Computed values

[HSE06+D3] cubic HoN (holmium nitride) (space group Fm-3m) (remark: 4f levels left out): calculated band-gap energy = 0.82 eV; vs experimental value: HoN (Fm-3m): smallest direct gap 1.48 eV (film, optical spectroscopy)
[r²SCAN] monoclinic Ni3Pd2Cu (space group C2/m): average net Bader charge per Ni atom = 0.11 e, average net Bader charge per Pd atom = -0.26 e, average net Bader charge per Cu atom = 0.19 e
[r2SCAN+rVV10] a-HfO2–Y2O3–SiO2 (80 mol% HfO2, 8.1 mol% Y2O3, 11.9 mol% SiO2) (remark: a learned potential made the glass; this method failed its lab check; its conductivities tend to be low): κAF(100 K) = 0.393 W m-1 K-1, κAF(150 K) = 0.541 W m-1 K-1, κAF(200 K) = 0.652 W m-1 K-1, κAF(250 K) = 0.732 W m-1 K-1, κAF(400 K) = 0.862 W m-1 K-1, κAF(500 K) = 0.902 W m-1 K-1
[r2SCAN+rVV10] triclinic C8H16N2O8S2 (space group P-1): size of the S NMR quadrupolar coupling CQ = 40.1 MHz, frequency of the uppermost S NQR line = 21.6 MHz
[r2SCAN+U] orthorhombic NaCaMnO4 (space group Cmcm): formation energy = -2.19 eV per atom
[r²SCAN] rock-salt calcium telluride (space group Fm-3m): rigidity modulus μ of the isotropic aggregate = 26.5 GPa, effective isotropic Young modulus Y = 65.1 GPa, polycrystalline Poisson's ratio ν = 0.229, elastic tensor component C11 = 90.4 GPa, elastic tensor component C12 = 14.9 GPa, elastic tensor component C13 = 14.9 GPa
[r2SCAN+D4] monoclinic LiB24N24 (space group P2/m): exfoliation energy (E_exf) = 26.7 meV/Å², exfoliation energy excluding the vdW contribution = 11.2 meV/Å²
[r2SCAN+rVV10] trigonal Pd2TeSe6 (space group P-31m): elastic stiffness C11 = 127 GPa, elastic stiffness C12 = 48.8 GPa, elastic stiffness C13 = 53.1 GPa, elastic stiffness C33 = 59.8 GPa, elastic stiffness C44 = 30.4 GPa, elastic stiffness C15 = 17.1 GPa
[r2SCAN+rVV10] orthorhombic Ca2SnBi5 (space group Imm2): nearest-neighbour Bi–Bi distance = 3.33 Å, minimum Sn–Bi interatomic distance = 3.34 Å, minimum Ca–Bi interatomic distance = 3.42 Å
[r2SCAN+rVV10] triclinic C13H12N2O (space group P-1): me* (DOS) = 5.4 m0, effective conduction band density of states (300 K) = 3.2e+20 cm^-3, energy difference between the first and second conduction bands = 0.06 eV, hole effective mass = 20 m0, m*_DOS,h = 11 m0, effective DOS Nv (T = 300 K) = 9.7e+20 cm^-3
[r²SCAN] tetragonal Ta2NbCr (space group P4/mmm): ε′(633 nm) = -2.0, dielectric loss factor ε″ at 633 nm wavelength = 20
[r2SCAN+rVV10] tetragonal MnAl2Te4 (space group I-4): manganese phonon band centre = 155 1/cm, aluminum phonon band centre = 279 1/cm, tellurium phonon band centre = 101 1/cm
[DFT-LDA] TaWS2Se2 (space group Cm), sheet, 3 layers: density of electronic states g(E) within roughly 0.2 eV on either side of the Fermi level = 0.504 states/eV per atom
[r2SCAN+rVV10] Pnma GdScO3(100) on Pnma YScO3(100): work of separation = 3.28 J/m^2, shortest nearest-neighbor distance across the interface = 2.09 Å, interfacial dipole energy = 0.00112 eV
[r2SCAN+rVV10] triclinic C30H22Br8Cd2N4O12 (space group P-1): principal EFG component Vzz at the Cd site = -8.87 ×10²¹ V/m², EFG asymmetry parameter η at the Cd site = 0.87
[r²SCAN] CrIr3 (space group Pm-3m): saturation magnetization = 0.28 T, spin polarization at the Fermi level = 46 %